Computed values

PET-OMat-S (machine-learned potential) predicts that tetragonal BaCa3Zn2 in P4mm, tetragonal has a compression modulus of 20 GPa.
r2SCAN meta-GGA predicts that tetragonal Mg4Rh5Ga in P4/mmm, tetragonal has a compression modulus of 141 GPa.
r2SCAN+rVV10 gives Li3VSe4 in P-43m a compression modulus of 11 GPa.
r2SCAN+U gives tetragonal Ca2NiF6 in P42/mnm, tetragonal a compression modulus of 86 GPa.
r2SCAN meta-GGA predicts that trigonal Ga36AsN35 in P3m1, trigonal has a compression modulus of 190 GPa.
DFT (PBEsol) predicts that triclinic Na2AgTlBr2Cl4 in P1, triclinic has a compression modulus of 29 GPa.
r2SCAN meta-GGA predicts that rhombohedral HoBiO3 in R3c, rhombohedral has a compression modulus of 53 GPa.
r2SCAN meta-GGA predicts that orthorhombic HfNi2Pt in Cmcm, orthorhombic has a compression modulus of 215 GPa.
rVV10 predicts that AsSCl in P-1 has a compression modulus of 16 GPa.
PET-OMat-S (machine-learned potential) gives tetragonal Ca3Fe2O4Cl2 in I4/mmm, tetragonal a compression modulus of 67 GPa.
MACE-MPA-0 (machine-learned potential) gives tetragonal HfTiNi2Ge4 in P4mm, tetragonal a compression modulus of 123 GPa.
PET-MAD-S 1.6 (machine-learned potential) predicts that cubic ScIrRh6 in Fm-3m, cubic has a compression modulus of 237 GPa.
r2SCAN meta-GGA gives monoclinic La3Os2O10 in C2/m, monoclinic a compression modulus of 133 GPa.
r2SCAN meta-GGA predicts that NbMo3 in Fm-3m has a compression modulus of 249 GPa.
revPBE+D3 predicts that A15 V3Ge in Pm-3n, cubic has a compression modulus of 210 GPa. In the lab, V3Ge (Pm-3n) shows a bulk modulus of 173 GPa (4.2 K).
DFT (PBEsol) predicts that orthorhombic Rh2Pt7 in Fmmm, orthorhombic has a compression modulus of 290 GPa.